* Li3Pm2TbSe6 (C2/m): DFT-r2SCAN (remark: 4f levels left out) calculated band gap 1.81 eV
* orthorhombic Sb3Al2P3As2 (#44): DFT-HSE06 calculated band gap 0.00 eV
* tetragonal BaMg6Bi4 (#139): DFT-HSE06 calculated band gap 0.00 eV
* Sr2SiTe2Se2 (P21/m): DFT-HSE06 calculated band gap 1.78 eV
* monoclinic K3Sm2TbSe6 (#12): DFT-HSE06 (remark: 4f levels left out) calculated band gap 2.65 eV
* C24H20FeN10O2 (P-1): DFT-HSE06 calculated band gap 1.91 eV
* orthorhombic CsDyZnTe3 (#63), on the r2SCAN+rVV10 structure: PBEsol-1/2 (remark: 4f levels left out) calculated band gap 2.52 eV [expt.: band gap 2.12 eV (orthorhombic, approximate)]
* orthorhombic Zr2MnRh (#65): AM05 calculated band gap 0.00 eV
* MgMn4O8 (Pc): r²SCAN+U calculated band gap 0.80 eV
* CdZn3S4 (P-43m): r²SCAN+rVV10 calculated band gap 2.29 eV [expt.: Cd0.25Zn0.75S (alloy, P63mc): band gap 3.2 eV (film, optical absorption)]
* monoclinic Ca3Y2UAs6 (#12): DFT-HSE06 calculated band gap 1.33 eV
* Ra3Ru2O9 (R-3c): DFT-HSE06 calculated band gap 1.02 eV
* Mg4HfN4 (P2/m): DFT-HSE06 calculated band gap 2.31 eV
* BaCa4Cu2N4 (P4/ncc): DFT-HSE06 calculated band gap 1.16 eV
* triclinic C15H19N (#2): DFT-HSE06 calculated band gap 4.71 eV
* La3CoAl3Si2 (P-62m), (10-10) surface, 12.2 Å film: DFT-HSE06 calculated band gap 0.00 eV
* tetragonal NbNi2Si3 (#115): HISS calculated band gap 0.00 eV
* trigonal CaVSbO6 (#163): DFT-HSE06 calculated band gap 3.18 eV
* trigonal AgGaP2Se6 (#163), freestanding sheet, 1 layer: HSE12 calculated band gap 2.23 eV [expt.: bulk AgGaP2Se6 (β, trigonal): band gap 1.91 eV]
* tetragonal Cd3SnSe4 (#121), on the lattice of Cd3ZnSe4: DFT-PBEsol calculated band gap 0.69 eV
* CaEuAu2Bi2 (P3m1): DFT-HSE06 calculated band gap 0.00 eV
* trigonal HfW2AlN4 (#156), on the lattice of NbW2AlN4: DFT-PBEsol calculated band gap 0.00 eV
* monoclinic SiO2 (#15): PBE0 calculated band gap 8.48 eV [expt.: SiO2 (quartz, P3121): band gap 9.0 eV (approximate)]
* monoclinic AgCu2AsO4 (#9): r²SCAN+rVV10 calculated band gap 1.17 eV